Calculated properties

r2SCAN+D3(BJ) run on MoVSe4 in Pm finished: volume per atom = 19.9 Å³/atom
r2SCAN meta-GGA run on GaAgSe2O8 in C2/m, No. 12 finished: volume per atom = 13.3 Å³/atom
r2SCAN meta-GGA run on ReMo3 in Pm-3n, No. 223 finished: volume per atom = 15.6 Å³/atom
rVV10 run on BiSbAs2 in R3m, No. 160, +0.5% axial strain in the [1-100] direction finished: volume per atom = 30.0 Å³/atom
DFT-LDA run on CSe2 in Pa-3, No. 205 finished: volume per atom = 14.9 Å³/atom
PET-MAD-S 1.6 (machine-learned potential) run on In3AgAu2Y2Ca in Imm2, No. 44 finished: volume per atom = 23.1 Å³/atom
r2SCAN+U+rVV10 run on Ni2Fe10O21Se2 in R32, No. 155 finished: volume per atom = 10.9 Å³/atom
r2SCAN+D4 run on Ti5BaO11 in P21/c, No. 14 finished: volume per atom = 11.8 Å³/atom [expt.: volume 11.77 Å³/atom (diffraction)]
r2SCAN meta-GGA run on AuRu2Y5 in I4/mcm, No. 140 finished: volume per atom = 24.2 Å³/atom
AM05 run on Au2Hf in I4/mmm, No. 139 finished: volume per atom = 17.8 Å³/atom
r2SCAN meta-GGA run on GaAg3Ba in Imma, No. 74 finished: volume per atom = 25.0 Å³/atom
r2SCAN meta-GGA run on Li3PuS4 in P2/c finished: volume per atom = 18.9 Å³/atom
HISS run on Al2In2NP3 in Pmm2, No. 25 finished: volume per atom = 19.6 Å³/atom
GGA-PBEsol run on AgLi2F3 in P-3m1, No. 164, at a pressure of 3 GPa finished: volume per atom = 9.5 Å³/atom
HSE06 hybrid DFT run on Sn2Ni2PbO7 in I4/mmm, No. 139 (remark: not the ground state) finished: volume per atom = 12.0 Å³/atom
DFT-LDA run on In4CdP4Se in R3m, No. 160 finished: volume per atom = 25.4 Å³/atom
r2SCAN meta-GGA run on Y2BiPaO8 in P2/m finished: volume per atom = 13.0 Å³/atom
r2SCAN meta-GGA run on Ba4GeSi in R-3m, No. 166 finished: volume per atom = 42.8 Å³/atom
r2SCAN meta-GGA run on VW2C3 in Cm, No. 8 finished: volume per atom = 10.0 Å³/atom
r2SCAN meta-GGA run on Gd2CBr in P63/mmc, No. 194 finished: volume per atom = 21.6 Å³/atom
GGA-PBEsol run on SnHgAg2Se2S2 in C2, No. 5 finished: volume per atom = 25.5 Å³/atom
GGA-PBEsol run on Sn8Fe in P-62m, No. 189 finished: volume per atom = 24.3 Å³/atom
r2SCAN meta-GGA run on PdCrTi2 in Fm-3m, No. 225 finished: volume per atom = 14.5 Å³/atom
HSE12s run on Ta2ZrNbGe2 in I4mm, No. 107 finished: volume per atom = 17.8 Å³/atom
r2SCAN meta-GGA run on NbPd in P2/m finished: volume per atom = 16.1 Å³/atom
SevenNet-l3i5 (machine-learned potential) run on Cu2Pt3 in R-3m, No. 166 finished: volume per atom = 14.3 Å³/atom
SevenNet-0 (machine-learned potential) run on Zn2In2As2SeS in Pm, 1 + 1 superlattice finished: volume per atom = 26.1 Å³/atom
r2SCAN+rVV10 run on UBa3O6 in R-3, No. 148 finished: volume per atom = 19.9 Å³/atom
r2SCAN+U run on PuBaCl6 in R-3, No. 148 finished: volume per atom = 33.3 Å³/atom
r2SCAN+rVV10 run on AcTlSe2 in R-3m, No. 166 finished: volume per atom = 33.8 Å³/atom
r2SCAN meta-GGA run on OsHo2B6 in Pbam, No. 55 finished: volume per atom = 10.6 Å³/atom
rSCAN run on CoN in F-43m, No. 216, at a pressure of 12 GPa finished: volume per atom = 9.0 Å³/atom